DFT results

crystal & symmetry & method & remark & result & measured \\
\hline
Ba$_4$Pb$_3$Ti$_4$Nb$_4$O$_{24}$ & R$\bar{3}$m & r²SCAN & the magnetic order is undecided & maximum on-site magnetic moment 0.10 μB; J$_s$ 0.00 T; magnitude of the spin polarization at the Fermi level 18 %; energy of the lowest non-ferromagnetic order relative to the ferromagnetic state 0.0 meV per magnetic atom & - \\
Ni2HfZrS6 & P2/m & r2SCAN+rVV10 & - & maximum on-site magnetic moment 1.21 μB; J$_s$ 0.00 T; magnitude of the spin polarization at the Fermi level 36 % & - \\
γ-NaFeO$_2$ & - & r2SCAN+U & - & maximum on-site magnetic moment 3.70 μB; J$_s$ 0.00 T; energy of the lowest non-ferromagnetic order relative to the ferromagnetic state -289 meV per magnetic atom & NaFeO2 (R-3m): saturation moment per atom 1.25 μB (in a saturating field, pulsed-field magnetization to 25 T); NaFeO2 (β, Pna21): ordered moment 4.2 μB (for Fe, 290 K) \\
Cr$_2$SiBi & P$\bar{1}$ & r2SCAN+rVV10 & - & maximum on-site magnetic moment 3.13 μB; J$_s$ 0.00 T; magnitude of the spin polarization at the Fermi level 0.00 % & - \\
Y$_2$MnNi & I4$_1$md & r²SCAN & - & maximum on-site magnetic moment 3.54 μB; J$_s$ 0.00 T; magnitude of the spin polarization at the Fermi level 0.00 %; energy of the lowest non-ferromagnetic order relative to the ferromagnetic state -73 meV per magnetic atom & - \\
FePtSi$_2$ & Pmn2$_1$ & r²SCAN & - & maximum on-site magnetic moment 1.78 μB; J$_s$ 0.00 T; magnitude of the spin polarization at the Fermi level 0.00 %; energy of the lowest non-ferromagnetic order relative to the ferromagnetic state -50 meV per magnetic atom & - \\
Mg$_{11}$Ti$_4$O$_{16}$ & C2 & r2SCAN+U & - & maximum on-site magnetic moment 0.99 μB; J$_s$ 0.00 T; energy of the lowest non-ferromagnetic order relative to the ferromagnetic state -18 meV per magnetic atom & - \\
Y$_3$O & R$\bar{3}$c & r²SCAN & - & maximum on-site magnetic moment 0.15 μB; J$_s$ 0.00 T; magnitude of the spin polarization at the Fermi level 0.00 %; energy of the lowest non-ferromagnetic order relative to the ferromagnetic state -7 meV per magnetic atom & - \\
Cr2B & Fddd & r²SCAN & - & maximum on-site magnetic moment 1.15 μB; J$_s$ 0.00 T; magnitude of the spin polarization at the Fermi level 0.00 %; energy of the lowest non-ferromagnetic order relative to the ferromagnetic state -11 meV per magnetic atom & - \\
CoPdSi & Pnma & r²SCAN & - & maximum on-site magnetic moment 0.76 μB; J$_s$ 0.22 T; magnitude of the spin polarization at the Fermi level 46 %; energy of the lowest non-ferromagnetic order relative to the ferromagnetic state 11 meV per magnetic atom & - \\
Cr$_2$Nb$_3$WO$_{12}$ & I4$_1$md & r2SCAN+U & the magnetic order is undecided & maximum on-site magnetic moment 2.52 μB; J$_s$ 0.52 T; energy of the lowest non-ferromagnetic order relative to the ferromagnetic state -1 meV per magnetic atom & - \\
layered perovskite Sr$_2$VO$_4$ & - & r²SCAN & the magnetic order is undecided & maximum on-site magnetic moment 0.79 μB; J$_s$ 0.13 T; magnitude of the spin polarization at the Fermi level 100 %; energy of the lowest non-ferromagnetic order relative to the ferromagnetic state 0.0 meV per magnetic atom & - \\
Fe3Pt8Al & P2/m & r²SCAN & - & maximum on-site magnetic moment 3.59 μB; J$_s$ 0.00 T; magnitude of the spin polarization at the Fermi level 0.00 %; energy of the lowest non-ferromagnetic order relative to the ferromagnetic state -114 meV per magnetic atom & - \\
Ti$_{19}$Si$_8$ & Cmmm & r²SCAN & - & maximum on-site magnetic moment 0.69 μB; J$_s$ 0.00 T; magnitude of the spin polarization at the Fermi level 0.00 %; energy of the lowest non-ferromagnetic order relative to the ferromagnetic state -49 meV per magnetic atom & - \\
NiAlTaO4(O2) & P21 & r2SCAN+U & - & maximum on-site magnetic moment 1.65 μB; J$_s$ 0.00 T; energy of the lowest non-ferromagnetic order relative to the ferromagnetic state -12 meV per magnetic atom & - \\
ordered Fe$_3$Ge$_{0.5}$Si$_{0.5}$ & P4/mmm & r²SCAN & - & maximum on-site magnetic moment 2.74 μB; J$_s$ 1.78 T; magnitude of the spin polarization at the Fermi level 49 %; energy of the lowest non-ferromagnetic order relative to the ferromagnetic state 98 meV per magnetic atom & - \\
Ni2Ir2S5 & Cm & r2SCAN+rVV10 & - & maximum on-site magnetic moment 0.98 μB; J$_s$ 0.00 T; magnitude of the spin polarization at the Fermi level 0.00 % & - \\
NiFeS$_4$ & P2$_1$/c & r²SCAN & - & maximum on-site magnetic moment 1.23 μB; J$_s$ 0.00 T; energy of the lowest non-ferromagnetic order relative to the ferromagnetic state -60 meV per magnetic atom & - \\
MnF2 & Pca21 & r2SCAN+U & - & maximum on-site magnetic moment 4.25 μB; J$_s$ 0.00 T; energy of the lowest non-ferromagnetic order relative to the ferromagnetic state -11 meV per magnetic atom & MnF2 (rutile, P42/mnm): ordered moment 5 μB (for Mn) \\
Ta$_2$Ni$_9$Cu & P4/mmm & r²SCAN & the magnetic order is undecided & maximum on-site magnetic moment 0.31 μB; J$_s$ 0.04 T; magnitude of the spin polarization at the Fermi level 55 %; energy of the lowest non-ferromagnetic order relative to the ferromagnetic state 0.0 meV per magnetic atom & - \\
Mg$_3$Al$_4$Mo(HPO$_4$)$_4$(PO$_4$)$_4$·8H$_2$O & P1 & r²SCAN & the magnetic order is undecided & maximum on-site magnetic moment 1.19 μB; J$_s$ 0.03 T; energy of the lowest non-ferromagnetic order relative to the ferromagnetic state 0.0 meV per magnetic atom & - \\
Na$_2$CuSiO$_4$ & P4$_2$/m & r2SCAN+U & - & maximum on-site magnetic moment 0.68 μB; J$_s$ 0.12 T; energy of the lowest non-ferromagnetic order relative to the ferromagnetic state 2 meV per magnetic atom & - \\
Ru$_2$O$_5$ & Pbcm & r²SCAN & - & maximum on-site magnetic moment 0.99 μB; J$_s$ 0.00 T; magnitude of the spin polarization at the Fermi level 0.00 %; energy of the lowest non-ferromagnetic order relative to the ferromagnetic state -110 meV per magnetic atom & - \\
FeNiAs$_2$ & P2$_1$/m & r²SCAN & - & maximum on-site magnetic moment 2.18 μB; J$_s$ 0.00 T; magnitude of the spin polarization at the Fermi level 0.00 %; energy of the lowest non-ferromagnetic order relative to the ferromagnetic state -44 meV per magnetic atom & - \\
HfV2 & P63/mmc & r²SCAN & the magnetic order is undecided & maximum on-site magnetic moment 1.57 μB; J$_s$ 0.00 T; magnitude of the spin polarization at the Fermi level 0.00 %; energy of the lowest non-ferromagnetic order relative to the ferromagnetic state -10 meV per magnetic atom & - \\
Mo$_4$N$_3$ & I4/mmm & r²SCAN & - & maximum on-site magnetic moment 0.57 μB; J$_s$ 0.00 T; magnitude of the spin polarization at the Fermi level 0.00 %; energy of the lowest non-ferromagnetic order relative to the ferromagnetic state -18 meV per magnetic atom & - \\
Ca2IrO3 & Immm & r²SCAN & - & maximum on-site magnetic moment 0.30 μB; J$_s$ 0.08 T; magnitude of the spin polarization at the Fermi level 22 %; energy of the lowest non-ferromagnetic order relative to the ferromagnetic state 5 meV per magnetic atom & - \\
LiCrO$_2$ & Fd$\bar{3}$m & r2SCAN+U & - & maximum on-site magnetic moment 2.41 μB; J$_s$ 0.00 T; energy of the lowest non-ferromagnetic order relative to the ferromagnetic state -45 meV per magnetic atom & LiCrO2 (R-3m): ordered moment 2.68 μB (for Cr, neutron diffraction) \\
ZnMnSe$_2$ & P$\bar{4}$m2 & HSE & - & maximum on-site magnetic moment 4.38 μB; J$_s$ 0.00 T; energy of the lowest non-ferromagnetic order relative to the ferromagnetic state -54 meV per magnetic atom & - \\
Cu3(PO4)2 & P-1 & r2SCAN+rVV10 & - & maximum on-site magnetic moment 0.70 μB; J$_s$ 0.00 T; energy of the lowest non-ferromagnetic order relative to the ferromagnetic state -15 meV per magnetic atom & ordered moment 0.68 μB (for Cu) \\
FeGe4As & P3m1 & r²SCAN & - & maximum on-site magnetic moment 3.31 μB; J$_s$ 0.00 T; magnitude of the spin polarization at the Fermi level 0.00 %; energy of the lowest non-ferromagnetic order relative to the ferromagnetic state -184 meV per magnetic atom & - \\
ScNbFe$_2$CoSi & Cmc2$_1$ & revTPSS & - & maximum on-site magnetic moment 1.65 μB; J$_s$ 0.00 T; magnitude of the spin polarization at the Fermi level 0.00 %; energy of the lowest non-ferromagnetic order relative to the ferromagnetic state -12 meV per magnetic atom & - \\